Rubidium's first ionization potential is 403 kJ/mol. For strontium, the first ionization potential is 549 kJ/mol. Yttrium has a first ionization potential of 600 kJ/mol. In the gas phase, zirconium has a first ionization potential of 640 kJ/mol as a free atom. The first ionization potential of niobium is 652 kJ/mol. Molybdenum's first ionization potential is 684 kJ/mol.